Calculated properties

According to r2SCAN, Zr6WRh5 (space group Immm, no. 71) has an ε″ (interband, 3 eV) of 16 and an ε″ (interband, 5 eV) of 14.
At the r2SCAN+rVV10 shifted to the HSE06 gap level, Ba2PuS6 (space group P42/nmc, no. 137) shows a calculated absorption onset relative to the band gap of 0.10 eV, a threshold energy for direct absorption of 10 per micrometer of 2.06 eV, a linear absorption coefficient (direct transitions, 589 nm) of 11 per μm and a limiting efficiency of a 0.5-micrometre-thick solar cell based on the direct absorption spectrum of 27.5 %.
According to LDA, MgBeZn4Se6 (space group P3m1, no. 156) (remark: doubtful: it includes the strain energy of another functional's geometry) has a formation energy from the elements of -0.75 eV atom⁻¹.
At the r2SCAN level, LaMnN3 (space group Cmcm, no. 63) shows a formation energy from the elements of -0.78 eV atom⁻¹.
At the r2SCAN level, the (110) surface of Ga7AlSb8 (space group F-43m) shows a specific surface energy of 0.58 J/m².
At the r2SCAN+rVV10 level, NaSnSbTe3 (space group P3m1, no. 156) shows a ΔE_hull of 0.0 meV atom⁻¹, a cohesive energy of 2.93 eV atom⁻¹, a mass density of 5.68 g cm⁻³ and a heat of formation with spin-orbit effects included of -0.439 eV atom⁻¹.
According to r2SCAN, Y6GaTe5(010) surface (space group C2/m, no. 12) (thickness t = 6.4 Å) has a calculated band gap Eg of 0.00 eV.
At the r2SCAN level, V2Si (space group Pnma, no. 62) shows a formation energy from the elements of -0.54 eV atom⁻¹.
According to SCAN, LiYF4 (space group I41/a) has a longitudinal acoustic velocity (vL) of 5.78 km s⁻¹, a shear-wave speed of 2.93 km s⁻¹ and a characteristic Debye temperature Θ of 425 K.
According to r2SCAN, ScCdSbTe (space group P63mc, no. 186) has a calculated lowest direct bandgap of 0.63 eV.
According to r2SCAN+rVV10 and r2SCAN, Ca3Bi2 (space group P-3m1) has a frequency of the most intense IR-active phonon of 130 cm^-1, an IR intensity of the most intense mode of 458 km/mol, a sum of IR intensities of 1150 km/mol and a highest LO frequency of the IR-active modes of 196 cm^-1.
According to r2SCAN+rVV10 with HSE06 band edges, a substitutional vanadium impurity at the Hf site in HfSnS3 (space group Pnma, no. 62) has a number of unpaired electrons (q = 0) of 1, a number of unpaired electrons (q = -1) of 2 and a number of unpaired electrons (q = -2) of 3.
According to r2SCAN, Rb4B9Se9 (space group P-1) has an average atomic basin volume of rubidium from Bader analysis of 30.9 Å^3, an average atomic basin volume of boron from Bader analysis of 7.4 Å^3 and an average atomic basin volume of selenium from Bader analysis of 39.1 Å^3.
According to r2SCAN+U, cobalt pyrophosphate (space group C2/c, no. 15) has a largest spin magnetic moment in an atom-centered sphere of 2.58 μB, a mean spin splitting ⟨ΔEs⟩ of the filled bands (topmost 1 eV) of 0.041 eV, a splitting between spin-up and spin-down bands averaged over the bottom 1 eV of empty states of 0.034 eV and a relative energy of the lowest-lying non-altermagnetic spin structure (lowest altermagnet taken as zero) of 0.9 meV per magnetic atom.
At the HSE06 level, W_i migration in wurtzite aluminum nitride (charge state +2, unpaired electrons: 2) shows an energy barrier for migration within the (0 0 1) plane of 2.04 eV.
According to r2SCAN+rVV10 shifted to the HSE06 gap, CsTlGeSeS2 (space group C2/m, no. 12) has a refractive index along the b axis at 589 nm of 2.42, a real part of the refractive index at 589 nm with the electric field 24° off the a axis of 2.49 and a 589 nm refractive index for polarization 61° off the c-axis of 2.60.
According to HISS+SOC, ordered TaSi0.5Ge1.5 (space group Cm, no. 8) (with the lattice vectors of Mo2SiGe3) has a calculated band gap Eg of 0.00 eV. When unstrained TaSi0.5Ge1.5 (alloy) is measured, the band gap is 0 eV (metallic, no gap).
At the r2SCAN level, CdZnSeS (space group P3m1, no. 156) (temperature: 300 K) shows a κph ∥ a of 11 W m⁻¹ K⁻¹, a lattice thermal conductivity along [010] of 11 W m⁻¹ K⁻¹ and a c-axis lattice thermal conductivity of 9.9 W m⁻¹ K⁻¹.
At the HSE06 + SOC level, p-type transport in zirconium diphosphide (space group Pnma, no. 62) shows a thermopower at 300 K for a doping level of 1e+21 cm⁻³ of -1 uV/K.
According to r2SCAN, Ta3SiN (space group Cmcm, no. 63) has an average atomic basin volume of tantalum from Bader analysis of 14.1 Å^3, an average atomic basin volume of silicon from Bader analysis of 16.9 Å^3 and an average atomic basin volume of nitrogen from Bader analysis of 10.0 Å^3.
At the r2SCAN+rVV10 and r2SCAN level, lizardite (Mg3Si2O5(OH)4) (space group P31m, no. 157) shows a stiffness coefficient c11 of 240 GPa, a stiffness coefficient c12 of 86.8 GPa, a stiffness coefficient c13 of 17.8 GPa, a stiffness coefficient c33 of 91.7 GPa, a stiffness coefficient c44 of 10.5 GPa and a stiffness coefficient c15 of -2.0 GPa.
According to HSE06, BaZn(CO3)2 (space group R-3) has a calculated band gap Eg of 5.81 eV.
According to r2SCAN, Ti5P3O (space group P63/mcm, no. 193) has a formation energy from the elements of -1.62 eV atom⁻¹.
At the r2SCAN level, B13C2 (space group R-3m) shows a B0 of 230 GPa. When it is measured, the bulk modulus is 222 GPa (trigonal boron carbide, ordered, single crystal, 293 K, single-crystal XRD in diamond anvil cell).